First-principles data

## In2Na2S3Se (No. 5)
PET-MAD-S 1.6 (machine-learned potential) results
min. optical phonon freq. at Γ (imag. as negative): 68.41 cm^-1

## (100)-oriented Ru3Nb surface (No. 139), d_slab = 3.8 Å
PBEsol results
electronic DOS in a window of about ±0.2 eV centered on the Fermi energy: 1.712 states/eV per atom

## Mo4C3 (No. 166)
HSE06 results
mean atomic volume: 11.2 Å³ per atom

## CsErCdTe3 (Cmcm), F on Te's site, site 8f at 0 0.38 0.54
HSE06 results
remark: further charges may be stable; 4f levels left out
transition level (+/-) above E_v: 1.41 eV
transition level (+/-) below E_c: 0.79 eV

## PdTe(0001) on a TiSi(001) substrate
r²SCAN+rVV10 results
W_sep: 2.20 J/m²
shortest distance across the interface: 2.32 Å
Φ(film) − Φ(substrate): 0.73 eV

## TlHg (No. 221)
r2SCAN results
σ_abs/V for a small spherical nanoparticle in water at λ = 400–700 nm: 25 μm²/μm³
σ_abs/V for a small spherical nanoparticle in water at λ = 700–1350 nm: 1.9 μm²/μm³

## C16H13AuCl4N2 (Pc)
r²SCAN+rVV10 results
ΔE_hull: 220 meV atom⁻¹
energy of cohesion: 4.90 eV atom⁻¹
ρ: 2.22 g/cc
E_form (SOC): -0.115 eV atom⁻¹

## La2PTe (No. 59)
PET-OMAD-S (machine-learned potential) results
mean atomic volume: 29.8 Å³ per atom

## Ta3W (Immm), +5.4% shear strain between [100] and [010]
PBEsol results
computed bandgap energy: 0.00 eV

## NbSi (No. 63)
r2SCAN results
⟨q_Bader⟩(Nb): 0.93 e
⟨q_Bader⟩(Si): -0.93 e

## potassium metagallate (No. 194)
PBEsol results
mean atomic volume: 12.0 Å³ per atom
expt.: KGaO2 (Pbca): volume 15.07 Å³/atom (diffraction)

## MgAl2O4(100) on an InP(100) substrate, fit 2
r²SCAN+rVV10 results
shortest distance across the interface: 2.14 Å

## CsGeI2Br (Cm)
r²SCAN+rVV10 shifted to the HSE06 gap results
n (E ∥ c, λ = 589 nm): 2.42
refractive index along a* (λ = 589 nm): 3.29
refractive index n_b at 589 nm: 3.38

## AgPtTi (No. 129)
PBEsol results
mean atomic volume: 15.9 Å³ per atom

## MoWSe4 (No. 187), Re-on-Mo substitution (Re_Mo)
r²SCAN+rVV10 with HSE06 band edges results
donor level (+/0) above E_v: 0.86 eV
donor level (+/0) below E_c: 0.56 eV

## C16H8Fe3N2O9S2 (P-1)
r²SCAN+rVV10 results
mean N Bader volume: 13.9 Å^3
mean H Bader volume: 5.7 Å^3
mean Fe Bader volume: 9.2 Å^3
mean C Bader volume: 9.8 Å^3
mean O Bader volume: 19.3 Å^3
mean S Bader volume: 25.3 Å^3

## hexagonal neodymium(III) hydroxide
r2SCAN results
root-mean-square displacement of neodymium along the c axis at 298 K: 0.071 Å
root-mean-square displacement of neodymium perpendicular to the c axis at 298 K: 0.082 Å
root-mean-square displacement of oxygen along the c axis at 298 K: 0.106 Å
root-mean-square displacement of oxygen perpendicular to the c axis at 298 K: 0.100 Å
root-mean-square displacement of hydrogen along the c axis at 298 K: 0.254 Å
root-mean-square displacement of hydrogen perpendicular to the c axis at 298 K: 0.162 Å

## InMg2SrSi (No. 107)
r2SCAN results
shortest In–Si distance: 2.66 Å
shortest Mg–Si distance: 2.76 Å
shortest Sr–Si distance: 3.46 Å

## (10-1)-oriented CaSr5O6 surface (No. 12), terminated by CaSr5O6 over CaSr5O6
r2SCAN results
energy of occupied surface states above the valence band maximum: 0.23 eV
depth of empty surface states below the conduction band minimum: 0.57 eV
mean of the two principal surface stresses (tension positive): 1.8 N/m

## HfPdSi (Pnma), electrons
r²SCAN+SOC results
remark: The undoped crystal's own electrons and holes change the coefficient by 10 μV/K or more up to 10²⁰ per cm³ at 300 K, up to 10²⁰ at 600 K and up to 10²¹ at 900 K, and the second set's often at heavier doping and lower temperature too. Those values hang on the overlap, and on giving electrons and holes the same relaxation time. HSE06 gives these bands no gap
thermopower S with 1e+18 carriers/cm³ at 600 K: -4 μV/K
thermopower S with 1e+19 carriers/cm³ at 600 K: -6 μV/K
thermopower S with 1e+20 carriers/cm³ at 600 K: -22 μV/K
thermopower S with 1e+21 carriers/cm³ at 600 K: -70 μV/K

## Rh2V2C (No. 166)
r2SCAN results
G-modulus: 124 GPa
Young's modulus (Y): 318 GPa
Poisson's ratio: 0.29
ρ: 8.96 g/cc
modulus of hydrostatic compression: 248 GPa
universal anisotropy: 0.43

## GaNi9As2 (No. 123)
r2SCAN results
interband imaginary permittivity ε″ at 3 eV: 9.3
interband imaginary permittivity ε″ at 5 eV: 9.5

## SnInZn (No. 2)
r2SCAN results
zinc 3d density of states at the Fermi energy per eV per zinc atom: 0.009
indium 5s density of states at the Fermi energy per eV per indium atom: 0.094
indium 5p density of states at the Fermi energy per eV per indium atom: 0.36
tin 5s density of states at the Fermi energy per eV per tin atom: 0.072
tin 5p density of states at the Fermi energy per eV per tin atom: 0.38

## Bi2PdSr4Sb2 (No. 12)
r²SCAN+rVV10 results
L* value: 75
CIELAB red-green coordinate a*: 2
CIE 1976 b* coordinate: 0.00
C* (CIELAB color): 2

## AlIn3Sb4 (No. 6)
WC results
mean atomic volume: 33.4 Å³ per atom

## Yb2KCsP2 (No. 99)
r²SCAN+rVV10 results
vibrational Helmholtz energy A_vib at 50 K: 20 meV atom⁻¹
vibrational Helmholtz energy A_vib at 100 K: 12 meV atom⁻¹
vibrational Helmholtz energy A_vib at 200 K: -17 meV atom⁻¹
vibrational Helmholtz energy A_vib at 298 K: -58 meV atom⁻¹
vibrational Helmholtz energy A_vib at 600 K: -228 meV atom⁻¹
vibrational Helmholtz energy A_vib at 1000 K: -512 meV atom⁻¹

## Rh5Sb (Cmmm), 121Sb Mössbauer spectrum
r2SCAN results
δ(Sb) relative to InSb: 3.07 mm/s
quadrupolar coupling constant at the Sb nucleus: -1.11 mm/s
Sb-site V_zz: 2.53 ×10²¹ V/m²
asymmetry parameter η of the Sb EFG tensor: 0.49

## SnInPd5 (No. 123)
r2SCAN results
⟨q_Bader⟩(Pd): -0.33 e
⟨q_Bader⟩(In): 0.85 e
⟨q_Bader⟩(Sn): 0.78 e

## FeMn3 (No. 47)
r2SCAN results
σ_abs/V for a small spherical nanoparticle in water at λ = 400–700 nm: 13 μm²/μm³
σ_abs/V for a small spherical nanoparticle in water at λ = 700–1350 nm: 5.0 μm²/μm³

## B19 AuTi (No. 51), ε_biax = -3% in the (100) plane, all other strains zero
r2SCAN results
min. optical phonon freq. at Γ (imag. as negative): 78.85 cm^-1

## Zn9Pt2La (No. 141)
r2SCAN results
interband imaginary permittivity ε″ at 0.5 eV: 109
interband imaginary permittivity ε″ at 0.75 eV: 66
interband imaginary permittivity ε″ at 1 eV: 46
interband imaginary permittivity ε″ at 1.25 eV: 40
interband imaginary permittivity ε″ at 1.5 eV: 34
interband imaginary permittivity ε″ at 2 eV: 22

## CsMg4Mn6O15 (Im-3m)
r²SCAN+U results
interband imaginary permittivity ε″ at 0.5 eV: 19
interband imaginary permittivity ε″ at 0.75 eV: 4.6
interband imaginary permittivity ε″ at 1 eV: 2.3
interband imaginary permittivity ε″ at 1.25 eV: 1.5
interband imaginary permittivity ε″ at 1.5 eV: 1.2
interband imaginary permittivity ε″ at 2 eV: 0.87